Simulation summary

Compound	Space group	System	Functional	Remark	Volume per atom [Å³/atom]	observed
TiRuIrIn	F-43m	-	LDA	-	14.9	-
Ag4PtSe3	P-1	-	r2SCAN+rVV10	-	20.5	-
Ca4FeNi2C5	C2/m	-3% biaxial strain in the (001) plane	MACE-MPA-0 (machine-learned potential)	not the ground state	15.5	-
Ti2VO5	C2/c	-	r2SCAN+U+rVV10	-	10.6	-
zircon-type ScPO4	I41/amd	-	r²SCAN	-	10.5	volume = 10.43 Å³/atom (diffraction)
LaCuTe2	P2_1/c	-	r2SCAN+rVV10	-	27.8	-
Th2C	R-3m	-	r2SCAN+rVV10	-	24.8	-
Ni3In	Pm-3m	-	HSE06	-	12.9	-
Ba2Ca2ZnCdS6	Amm2	-	PET-OMat-S (machine-learned potential)	-	26.0	-
WFeBi2	C2/m	-	r2SCAN+rVV10	-	23.3	-
ScAgSe2	P-3m1	+2.25% biaxial strain in the (10-10) plane	PET-OMat-S (machine-learned potential)	-	22.6	-
Zr2PdGa3	Cm	-	r²SCAN	-	17.5	-
Al7P2N3Sb2	R3m	-	PBEsol	-	16.4	-
SrCu2P2	P4/nmm	-	r²SCAN	-	16.8	-
CrRu2Zn	Fm-3m	10 GPa	SCAN	-	12.3	-
Fe2Ir5Ni2Si	P4/mmm	-	PBEsol	-	12.4	-
NbCoC2	P4/mmm	-	r²SCAN	-	10.0	-
Rb2Ag2GeS4	C2/c	-	r2SCAN+rVV10	-	25.7	volume = 26.06 Å³/atom (diffraction)
WTi2O6	P-31m	-	r²SCAN	-	10.5	-
AsS2	P2_1	-	r2SCAN+rVV10	-	22.7	-
Rh2TiSn	I4/mmm	-	LAK	-	16.2	-
Mn5Al2Ge	I4/mmm	-	r²SCAN	-	13.8	-
chalcopyrite LiGaSe2	-	-	mBEEF	-	23.4	LiGaSe2 (Pna21): volume = 22.98 Å³/atom (diffraction)
Ti2CO	R-3m	-	r²SCAN	-	10.0	-